Calculated properties

1. β-GaS, conduction electrons: HSE06+SOC max. power factor/τ (T = 300 K) 15 ×10¹⁰ W/(m K² s), max. power factor/τ (T = 600 K) 43 ×10¹⁰ W/(m K² s), max. power factor/τ (T = 900 K) 76 ×10¹⁰ W/(m K² s)
2. C1 O1 (Pnma, #62): Hartree-Fock calculated E_g 16.51 eV
3. C2/m TiO(20-1) on Fm-3m TiN(100): r2SCAN+rVV10 ideal work of separation 3.57 J m-2, minimum interfacial distance 2.07 Å, Φ(film) − Φ(substrate) -0.07 eV
4. NbCuAuZn (P4mm): r²SCAN K_0 158 GPa
5. Mg4 O9 Sb2 (P-3c1, #165), at T = 600 K: r²SCAN upper cut-off frequency enclosing 50% of the integrated spectral thermal conductivity κ(ω) for 100 nm grains 89 cm^-1, upper cut-off frequency enclosing 90% of the integrated spectral thermal conductivity κ(ω) for 100 nm grains 248 cm^-1
6. Ni3 O16 Te3 Ti2 (Cm, #8): r2SCAN+U valence-band separation E_v1 − E_v2 within the VBM spin channel 0.15 eV
7. Co3 Hf2 Mo1 (P63/mmc, #194): r²SCAN avg. Bader charge (Hf) 1.40 e, avg. Bader charge (Mo) -0.47 e, avg. Bader charge (Co) -0.77 e
8. zinc-blende GaSb, interstitial N (N_i) diffusion, q=-1: RPA+ on HSE06's orbitals (remark: r2SCAN's barrier changed by -0.35 eV from the smaller supercell to the larger, so it may not be converged in the cell's size; The final single points moved r2SCAN's barrier by +0.31 eV, so it depends on the k-points, or on which electronic state a run finds; HSE06's own value at that k-point differs by 0.32 eV from that with the cell's usual sampling, so the defect's levels disperse or its state differs) E_m (3D) 1.21 eV
9. L21 Co2MnAl, (110) surface plane: r²SCAN E_vac − E_F 4.73 eV
10. In1 La2 Ni2 (P4/mbm, #127): r²SCAN plasma energy ħω_p 3.7 eV, r.m.s. band velocity at the Fermi level 0.41 ×10⁶ m/s, total DOS at the Fermi level (both spins) 0.69 per eV per atom, EPC constant λ 0.71, λ_tr 0.74, phonon energy ħω where cumulative λ_tr(ω) reaches λ_tr/2 8.3 meV; vs lab value: electron–phonon coupling constant = 0.46 (single crystal, by McMillan's formula, McMillan equation)
11. Be2HgZnS4 (Cm): GGA-PBEsol average volume per atom 18.0 Å3/atom
12. Ba2 Ga1 Te5 Y1 (Cmc21, #36): r²SCAN net magnetization 0.00 Bohr magnetons per atom
13. Sr7Mn7O20 (P2/m): r2SCAN+U avg. Bader vol. (Sr) 14.9 Å^3, avg. Bader vol. (Mn) 7.3 Å^3, avg. Bader vol. (O) 11.7 Å^3
14. Ca3 P14 Si8 (P21/c, #14), point defect V_P, crystallographic site 4e at (0.16, 0.55, 0.87), synthesis conditions most favoring the defect: r2SCAN with HSE06 band edges (remark: further charges may be stable) formation energy in the +1 charge state with the Fermi level at the valence band maximum 0.81 eV, formation energy in the 0 charge state with the Fermi level at the valence band maximum 1.52 eV, formation energy in the -1 charge state with the Fermi level at the valence band maximum 2.84 eV, formation energy in the -2 charge state with the Fermi level at the valence band maximum 4.45 eV, formation energy in the -3 charge state with the Fermi level at the valence band maximum 6.26 eV
15. Al2 Co3 Ga1 In1 (C2/m, #12), (001) biaxial strain, ε = -3%: GGA-PBEsol average DOS within approximately ±0.2 eV of the Fermi level 0.539 states/eV per atom, spin polarization ratio near the Fermi energy 0.46 %, largest on-site spin moment 0.298 μ_B, average of the two in-plane principal stresses (tension taken as positive) -11.15 GPa
16. Al3 La1 (Cmcm, #63): r²SCAN width of the photon-energy range with hyperbolic dispersion 0.00 eV, mean imaginary dielectric constant ε₂ due to interband transitions at wavelengths of 800 to 2500 nm 45
17. Ga5 Hf1 Zn2 (C2/m, #12): r²SCAN second-order elastic constant C46 -17.0 GPa
18. Ag1 Pd1 (I41/amd, #141): r²SCAN 4d orbital population per Pd atom (occupied states) 9.5, band center ε_4d − E_F of occupied Pd states -2.03 eV, 4d orbital population per Ag atom (occupied states) 9.8, band center ε_4d − E_F of occupied Ag states -4.33 eV
19. Rb2SrSn2Se4 (C2/m): MACE-MPA-0 (machine-learned potential) minimum optical phonon frequency ω_min at the Γ point (imaginary modes negative) 27.93 cm^-1
20. MgSbAsO6 (P-31c), at 300 K: r²SCAN a-axis phonon thermal conductivity κ_ph 15 W/(m·K), b-direction phonon thermal conductivity k_ph 15 W/(m·K), κ_ph ∥ c 5.9 W/(m·K)
21. Al2 Au1 Ir1 Ti2 (P-6m2, #187): r²SCAN calculated E_g 0.00 eV
22. Ba5 O14 V5 (P-3m1, #164): r²SCAN max. atomic moment 1.65 μ_B, saturation magnetic polarisation J_s 0.03 T, min(E_non-FM) − E_FM -16 meV per magnetic atom
23. Na2 O3 Zr1 (C2/c, #15): HSE average volume per atom 12.5 Å3/atom
24. Ge1 O4 U1 (I41/amd, #141): r2SCAN+U shifted to the HSE06 gap long-wavelength refractive index 1.93, ε_inf 3.72, index of refraction at 589 nm 1.96, birefringence Δn at long wavelengths 0.043, optical anisotropy Δn (589 nm) 0.043, Abbe number 35
25. Bi1 Li1 Rb2 (Cmcm, #63): r²SCAN minimum optical phonon frequency ω_min at the Γ point (imaginary modes negative) 39.44 cm^-1
26. Au1 Pt1 Ru1 V1 (Pmmm, #47), (100) biaxial strain, ε = +3%: r2SCAN+D3(BJ)-ATM (remark: doubtful) average volume per atom 15.2 Å3/atom
27. Be2 Ge1 P4 Si1 (I-4, #82), point defect V_Ge: r2SCAN with HSE06 band edges (remark: further charges may be stable) FWHM at 300 K of the luminescence from hole capture by a centre of charge 0 0.32 eV
28. Al2 Cu1 Rh1 (P63mc, #186): GGA-PBEsol average DOS within approximately ±0.2 eV of the Fermi level 0.381 states/eV per atom, VRH shear modulus G 57.38 GPa, VRH Young's modulus 152.6 GPa, second-order elastic constant C11 249.5 GPa, second-order elastic constant C12 91.07 GPa, second-order elastic constant C13 110.7 GPa
29. Ba2Pd3Ga (Cmcm): r²SCAN imaginary part of the interband dielectric function at 0.5 eV 21, imaginary part of the interband dielectric function at 0.75 eV 22, imaginary part of the interband dielectric function at 1 eV 22, imaginary part of the interband dielectric function at 1.25 eV 20, imaginary part of the interband dielectric function at 1.5 eV 15, imaginary part of the interband dielectric function at 2 eV 15
30. Y6Al2SiS14 (P3), at 300 K: r²SCAN lattice thermal conductivity along the a axis within a single 100 nm grain 1.2 W/(m·K), b-axis lattice thermal conductivity of a single 100 nm grain 1.2 W/(m·K), intragrain lattice thermal conductivity along c for a grain size of 100 nm 1.4 W/(m·K)
31. Bi1 S6 Sc3 (P21/m, #11): r2SCAN+SOC equilibrium electron-hole pair density of the undoped crystal at 900 K 1.8e+16 cm^-3
32. α-GeS, point defect Ga_Ge: r2SCAN+rVV10 with HSE06 band edges zero-phonon line for electron capture in charge state 0 1.05 eV, lattice relaxation energy for electron capture by the 0 charge state 0.28 eV, mean phonon energy E_ph for capture of an electron by the 0 charge state 29 meV, Huang–Rhys factor (lower bound) for electron capture in the 0 charge state 9.8, classical energy barrier to non-radiative electron capture by the defect in charge state 0 0.52 eV, PL band maximum ħω_max for radiative capture of a CBM electron in charge state 0 0.76 eV